First-principles data

Compound & Space group & System & Theory & Remark & Result & observed \\
\hline
SrSbBiO6 & P312 & - & LDA (VWN) & - & calculated lowest direct band-gap energy E$_{dir}$ 1.949 eV & - \\
NpAsTe & P4/nmm, no. 129 & (1 0 0) surface, 4.1-Å-thick slab & LDA+SOC & - & magnetic moment 1.1 Bohr magnetons per atom & - \\
ordered Na$_{0.5}$Li$_{0.5}$AgCl$_{3}$ & C2/c, no. 15 & - & r²SCAN+rVV10 & - & volume per atom 24 A^3/atom & - \\
H-phase Ti$_{2}$CS & - & - & DFT-r2SCAN & - & elastic constant C$_{11}$ 352 GPa; elastic constant C$_{12}$ 102 GPa; elastic constant C$_{13}$ 104 GPa; elastic constant C$_{33}$ 378 GPa; elastic constant C$_{44}$ 164 GPa & - \\
rock-salt YS & Fm-3m & - & DFT-r2SCAN & - & transport spin polarization (negative if minority spins dominate) 0.00 %; ħω_p (minimum over directions) 6.93 eV; maximum plasma frequency over all directions 6.93 eV; resistivity scaling figure of merit ρ$_{0}$ × λ 10.0 10⁻¹⁶ Ω m²; best-axis ρλ product 10.0 10⁻¹⁶ Ω m²; worst-axis ρλ product 10.0 10⁻¹⁶ Ω m² & - \\
La2Si & P-62m & - & DFT-r2SCAN & - & average QTAIM atomic volume of La 27.4 Å3; average QTAIM atomic volume of Si 33.5 Å3 & - \\
TiAlO3 & R-3 & +1% biaxial strain in the (0001) plane & GAM & - & magnetic moment 0.2 Bohr magnetons per atom & - \\
PrMnGe & P4/nmm, no. 129 & - & DFT-r2SCAN & - & incompressibility 74 GPa & - \\
Sr$_{3}$CaSO$_{3}$ & Amm2, no. 38 & - & MACE-MPA-0+D3(BJ) (machine-learned potential) & - & volume per atom 18 A^3/atom & - \\
Hf$_{27}$Al$_{7.6}$O$_{65.4}$ glass & - & - & r²SCAN+rVV10 & a learned potential made the glass; this method failed its lab check; its conductivities tend to be low & Allen-Feldman thermal conductivity at 100 K 0.400 W/(m·K); Allen-Feldman thermal conductivity at 150 K 0.567 W/(m·K); Allen-Feldman thermal conductivity at 200 K 0.700 W/(m·K); Allen-Feldman thermal conductivity at 250 K 0.799 W/(m·K); Allen-Feldman thermal conductivity at 400 K 0.963 W/(m·K); Allen-Feldman thermal conductivity at 500 K 1.02 W/(m·K) & - \\
C$_{18}$H$_{28}$N$_{2}$O$_{2}$ & P-1, no. 2 & - & r²SCAN+rVV10 & - & m*$_{DOS}$ (electrons) 3.7 m₀; conduction band effective density of states N$_{c}$ at 300 K 1.8e+20 per cm³; gap to the next-higher conduction band 0.74 eV; effective mass (holes) 9.7 m₀; m$_{h}$* (DOS) 13 m₀; hole effective density of states (Nv) at 300 K 1.2e+21 per cm³ & - \\
Li$_{4}$RuPdGa$_{2}$ & P-4m2, no. 115 & - & DFT-r2SCAN & - & interband imaginary permittivity ε″ at 0.5 eV 78; interband imaginary permittivity ε″ at 0.75 eV 58; interband imaginary permittivity ε″ at 1 eV 40; interband imaginary permittivity ε″ at 1.25 eV 30; interband imaginary permittivity ε″ at 1.5 eV 21; interband imaginary permittivity ε″ at 2 eV 14 & - \\
Cu6GeWS8 & P63mc & at 300 K & DFT-r2SCAN & - & 50% thermal conductivity accumulation frequency at 100 nm grain size 43 cm-1; 90% thermal conductivity accumulation frequency at 100 nm grain size 64 cm-1 & - \\
Cs4NpO5 & I4 & - & DFT-HSE06 & - & calculated E$_{g}$ 3.6 eV & - \\
film of PtCoO$_{2}$(0001) on LaCuOS(001) & - & - & r²SCAN+rVV10 & - & closest atomic contact across the interface 2.34 Å; potential step due to the interface dipole 1.22 eV & - \\
LiSc$_{2}$Te$_{3}$ & Immm, no. 71 & - & r²SCAN+rVV10 & - & plasma frequency 3.02 eV; root mean square (RMS) electron velocity on the Fermi surface 4.43 ×10⁵ m/s; product of resistivity and mean free path 24.6 ×10⁻¹⁶ Ω m²; minimum plasma frequency 2.39 eV; maximum plasma frequency 3.42 eV; electrical resistivity times electron mean free path (ρ·λ) for transport along the best axis 18.5 ×10⁻¹⁶ Ω m² & - \\
CaLu$_{2}$O$_{4}$ & Cmcm, no. 63 & calculated at 300 K & DFT-r2SCAN & - & median phonon mean free path for heat conduction 23 nm; median speed of heat-carrying phonons 2.7 km/s; median phonon lifetime (heat-carrying modes) 8.5 ps & - \\
trinickel boride & P1, no. 1 & $\mathrm{Co_{Ni}}$ center (next to 3 B and 10 Ni), 1 out of 24 & DFT-PBEsol & doubtful: the cells may differ in a second way, such as a distortion that only some of them made, so their differences needn't come from the stated change & cell length a 4.158 Å; b-axis lattice constant 6.244 Å; c lattice constant 6.241 Å; mean distance between the dopant and its 13 nearest neighbours 2.424 Å; volume change per atom 0.027 % & - \\
barium zinc fluoride & I4$_{1}$/a, no. 88 & - & DFT-r2SCAN & - & effective mass of electrons 0.57 m₀ & - \\
LaNdCu2O2Te2 & P4mm & - & DFT-r2SCAN & - & NN Nd–O separation 2.37 Å; NN La–O separation 2.39 Å; NN Cu–Te separation 2.64 Å & - \\
Nb3Mo3RuIr & Pmm2 & - & DFT-PBEsol & - & min. optical phonon freq. at Γ (imag. as negative) 65.67 cm-1 & - \\
Zn$_{7}$(SO$_{4}$)$_{2}$(OH)$_{10}$ & P-1, no. 2 & - & DFT-r2SCAN & - & per-atom electron population of the occupied O(2p) states 5.1; normalized first moment of the occupied O 2p projected density of states about the VBM -3.52 eV & - \\
LiCu$_{2}$F$_{4}$ & P2$_{1}$/m, no. 11 & - & r²SCAN shifted to the HSE06 gap & - & optical absorption edge at 10 μm⁻¹ (direct transitions only) 0.68 eV & - \\
Sn$_{2}$Sb & I4$_{1}$/amd, no. 141 & - & r²SCAN+rVV10 & - & density 7.18 g/cm3; energy relative to competing phases 68 meV per atom; cohesive energy per atom 3.18 eV/atom; electronic density of states at the Fermi level N(E$_{F}$) 0.49 per eV per atom & - \\
CS2 & Pa-3 & -0.8% biaxial strain in the (001) plane & r²SCAN+D3(BJ) & - & energy relative to the unstrained structure 0.174 meV per atom; average in-plane normal stress (+ tensile, − compressive) -0.069 GPa & - \\
Cu$_{7}$Zn$_{5}$ & Cm, no. 8 & - & DFT-r2SCAN & - & calculated E$_{g}$ 0.0 eV & - \\
Rb$_{3}$Nb$_{6}$SBr$_{17}$ & C2/c, no. 15 & - & r²SCAN+rVV10 & - & m$_{e}$* along [10−1] 0.85 m₀; electron effective mass along a direction 28° from the reciprocal axis c* 36 m₀ & - \\
ScAu & Pm-3m & - & DFT-r2SCAN & - & volume per atom 19 A^3/atom & volume = 19.14 Å³/atom (diffraction) \\
SrPbGeO$_{4}$ & P2$_{1}$2$_{1}$2$_{1}$, no. 19 & - & DFT-r2SCAN & - & elastic constant C$_{44}$ 38.6 GPa; elastic constant C$_{55}$ 44.0 GPa; elastic constant C$_{66}$ 29.8 GPa & - \\
scheelite-type hafnium germanate & - & $\mathrm{Sb_{Ge}}$ center & r²SCAN with HSE06 band edges & further charges may be stable & FWHM at 300 K of the luminescence from hole capture by a centre of charge -1 0.72 eV & - \\
InAl$_{2}$B$_{2}$Sb$_{4}$As & Imm2, no. 44 & - & optPBE-vdW & doubtful: it includes the strain energy of another functional's geometry & formation energy from the elements 0.1 eV/atom & - \\
SrCuF$_{4}$ & Cmc2$_{1}$, no. 36 & - & DFT-HSE06 & - & high-frequency dielectric constant 2.29; index of refraction (n) 1.51; birefringence Δn 0.057; normal-incidence reflectance below the band gap 0.042; clamped-ion polarisability 5.88 Å³ per formula unit & - \\